DFT results

| Crystal | Space group | Case | experiment | Theory | Remark | Result |
|---|---|---|---|---|---|---|
| scandium indium nitride (Sc2InN3) | I4/mmm, tetragonal | pressurized to 5 GPa | - | revPBE0 | - | computed smallest direct gap 2.377 eV |
| RbLiCd3O4 | Cm | +1% uniaxial strain along [010], other dimensions held | - | DD-r²SCANH | - | computed smallest direct gap 2.851 eV |
| HfSSe | C2/c, monoclinic | - | - | r²SCAN | - | computed smallest direct gap 1.172 eV |
| SeO2 | Pmc21 | +0.75% biaxial strain in the (100) plane | - | rev-vdW-DF2 | doubtful: it relaxed to a cell whose proportions differ from the given one's by over 8% | computed smallest direct gap 3.654 eV |
| GeTe2 | C2/c | - | - | HSE | - | computed smallest direct gap 0.829 eV |
| Rb6Au4BrCl | I4/mmm, tetragonal | with the lattice vectors of Cs6Au4BrCl | - | DD-RSH-CAM | - | computed smallest direct gap 2.224 eV |
| magnesium dibromide | R-3m, rhombohedral | - | MgBr2 (P-3m1): band gap 8.2 eV | r²SCAN+rVV10 | - | computed smallest direct gap 5.147 eV |
| cesium lithium antimonide (Cs2LiSb) | Cmcm, orthorhombic | (010) face, d_slab = 13.1 Å | - | GGA-PBEsol | doubtful: the gap is so narrow that the bands may be crossed or inverted | computed smallest direct gap 0.116 eV |
| monoclinic copper germanium sulphide | - | - | band gap 1.59 eV (exciton photoluminescence) | HLE17 | - | computed smallest direct gap 0.755 eV |
| rubidium beryllium arsenide (RbBe4As3) | P4/mmm, tetragonal | - | - | PBEsol0 | - | computed smallest direct gap 2.128 eV |
| Sn3Si2GeN8 | Cm | at 10 GPa | - | GW (G₀W₀@PBEsol) | - | computed smallest direct gap 2.488 eV |
| Ba-Sr-Ag-Bi compound BaSrAgBi | F-43m, cubic | ε_biax = +4.5% in the (111) plane | - | HISS | - | computed smallest direct gap 0.437 eV; E(ε) − E(0) 23.34 meV atom⁻¹; ⟨σ∥⟩ (tension positive) 2.191 GPa |
| Zr3S2Se2Te2 | P3m1 | - | - | HSE12 | doubtful | computed smallest direct gap 0.735 eV |
| spinel zinc rhodate | - | - | band gap 2.2 eV (spinel, approximate) | DD-RSH-CAM | - | computed smallest direct gap 3.879 eV |
| CaSnTeO6 | P312, trigonal | uniaxially strained by +2% along [1-100] | - | RS-DDH | - | computed smallest direct gap 5.818 eV |
| Al2PAs | P-4m2, tetragonal | - | - | r²SCANh | - | computed smallest direct gap 2.281 eV |